We ran r²SCAN+rVV10 on I4/mmm TiGa3(101) on P-6m2 WN(0001) and found that its work of separation is 4.71 J/m², its shortest distance across is 2.52 Å and its contact potential is -0.76 eV.
We ran r²SCAN on monoclinic Lu$_2$Zr$_2$O$_7$ (C2/m, #12) and found that its electron mass (at 7° from the normal to the ab plane) is 0.47 m_e, its electron mass (at 7° from a) is 0.52 m_e and its electron mass (along b) is 0.56 m_e.
We ran r²SCAN+U on LiNbO3-type manganese metastannate and found that its ideal shear strength of the (001) planes along a is 12.17 GPa and its shear strain at the peak stress is 18 %.
When trigonal InGaSTe (P$\bar{3}$m1, #164) (-1% biaxial strain in the (0001) plane) is calculated with LDA, the energy relative to the unstrained cell is 1.397 meV/atom and the mean in-plane stress, positive in tension is -0.857 GPa.
We ran optB86b-vdW on tetragonal SrBe$_2$N$_2$ (100) (I4/mcm, #140) (11.2 Å film) and found that its surface ionization energy is 4.93 eV.
When MgBeSi2As4 (I-4) is calculated with HSE06, the calculated band gap is 1.79 eV.
We ran r²SCAN on Ba4Cu2O7 (P21/c) and found that its energy above hull is 0.0 meV/atom, its cohesive energy is 4.87 eV/atom and its density is 6.28 g/cm³.
When a Be substitutional on B in hexagonal boron nitride is calculated with HSE06, the net spin moment (charge 0) is 1 μB and the net spin moment (charge -1) is 0 μB.
We ran r²SCAN on rhombohedral CoPtGe$_4$ (R$\bar{3}$m, #166) and found that its states at Fermi level with spin-orbit coupling is 0.23 per eV per atom.
When cubic Ra$_2$AmNbO$_6$ (Fm$\bar{3}$m, #225) is calculated with r²SCAN, the electrons per atom (filled shells, Am 6d) is 1.3, the band centre from the valence band top (filled shells, Am 6d) is -4.79 eV, the electrons per atom (filled shells, Am 5f) is 6.3, the band centre from the valence band top (filled shells, Am 5f) is -0.98 eV, the electrons per atom (filled shells, Nb 4d) is 2.6 and the band centre from the valence band top (filled shells, Nb 4d) is -5.55 eV.
We ran r²SCAN on ScHf4NbSi4 (Pm) and found that its shear modulus is 102 GPa and its Young's modulus is 249 GPa.
We ran r²SCAN on monoclinic Ba$_2$RhF$_8$ (C2/m, #12) and found that its gap slope with pressure is -4.3 meV/GPa, its calculated gap slope with log volume is 0.21 eV, its calculated least direct gap slope with log volume is 0.15 eV, its log moment slope with log volume is 0.05 and its hydrostatic bulk modulus is 48.8 GPa.
We ran r²SCAN on tetragonal SrRh$_2$Cu$_4$ (I4/mmm, #139) and found that its resistivity times mean free path along worst axis is 14.3 ×10⁻¹⁶ Ω m² and its spin polarisation of current is 10 %.
We ran Boltzmann equation in the hybrid HSE06+D3 on Y4C2F (R-3m) (temperature: 300) (remark: without scattering by electrons; metallic, and in good metals electrons carry most of the heat; the lattice part leaves out scattering by electrons, so may be too high) and found that its mean lattice thermal conductivity in HSE06 at 300 K is 4.27 W/(m K), its lattice thermal conductivity in its worst direction at 300 K by the Boltzmann equation in HSE06 is 1.45 W/(m K) and its ratio of the best direction's lattice thermal conductivity to the worst's at 300 K by the Boltzmann equation in HSE06 is 3.91.
We ran HSE06 on O vacancy in SrIn2O4 (Pnma) (site 4c at 0.48 0.25 0.28) (remark: further charges may be stable) and found that its zero phonon line (hole capture at charge +1) is 2.62 eV, its relaxation energy (hole capture at charge +1) is 0.91 eV, its mean phonon energy (hole capture at charge +1) is 45 meV, its lower bound on the Huang Rhys factor (hole capture at charge +1) is 20.3, its classical barrier to nonradiative capture (hole capture at charge +1) is 0.80 eV and its emission peak if radiative (hole capture at charge +1) is 1.71 eV.
We ran r²SCAN on K3Pr2SmO6 (C2/m) and found that its nearest neighbours (Sm–O) is 2.38 Å, its nearest neighbours (Pr–O) is 2.44 Å and its nearest neighbours (K–O) is 2.81 Å.
We ran r²SCAN+rVV10 on monoclinic ScAs$_3$Se$_6$ (Cm, #8) and found that its density is 5.06 g/cm³, its energy above competing phases is 13 meV/atom and its cohesive energy is 3.54 eV/atom.
When Ruddlesden–Popper Sr$_3$Ti$_2$O$_7$ (-4.5% biaxial strain in the (110) plane) is calculated with rigid-ion Morse (force field), the volume is 12.3 Å³/atom. Experimentally, unstrained Sr3Ti2O7 (I4/mmm) has a volume of 12.92 Å³/atom (diffraction).
When non-crystalline Al$_{0.63}$Sc$_{0.23}$Si$_{0.14}$O$_{0.63}$N$_{0.63}$ is calculated with r²SCAN+rVV10 (remark: a learned potential made the glass), the harmonic heat capacity (500 K) is 0.934 J/(g K) and the harmonic heat capacity (600 K) is 0.984 J/(g K).
When cubic GeSb$_{12}$O$_{20}$ (I23, #197) is calculated with HSE06, the calculated band gap is 3.35 eV.
When a S vacancy in monoclinic BaPd$_2$S$_4$ (P2$_1$/m, #11) (site 2e at 0.8 0.25 0.51) is calculated with r²SCAN with HSE06 band edges, the transition level above valence band (+1/0) is 0.55 eV and the transition level below conduction band (+1/0) is 1.24 eV.
When ScPt2Ga (Cmcm) is calculated with r²SCAN, the absorption of a small sphere in water (400 to 700 nm) is 16 μm²/μm³ and the absorption of a small sphere in water (700 to 1350 nm) is 5.5 μm²/μm³.
We ran r²SCAN with spin–orbit coupling on rhombohedral Li$_4$GaAl$_3$O$_8$ (R$\bar{3}$m, #166) and found that its r2SCAN gap with the coupling is 6.43 eV.
When tetragonal Y$_2$Pt$_4$Al$_3$Sn (P$\bar{4}$m2, #115) is calculated with r²SCAN, the permittivity at 633 nm (ε1) is -5.5 and the permittivity at 633 nm (ε2) is 13.